DFT results

rock-salt CrN (space group Fm-3m), on the r2SCAN structure; r²SCAN with its own U and V; Cr spin moment 2.56 μ_B; vs observed: ordered moment = 2.4 μB (for Cr, in the orthorhombic phase below the Néel point, by neutron diffraction)
CrCl3 (chromium chloride) (space group C2/m), using the Hubbard-U-corrected r2SCAN-rVV10 structure; r²SCAN with its own U and V; Cr spin moment 2.86 μ_B; vs observed: CrCl3 (R-3): ordered moment = 2.86 μB (for Cr, at 5.5 K, by neutron diffraction, on a single crystal)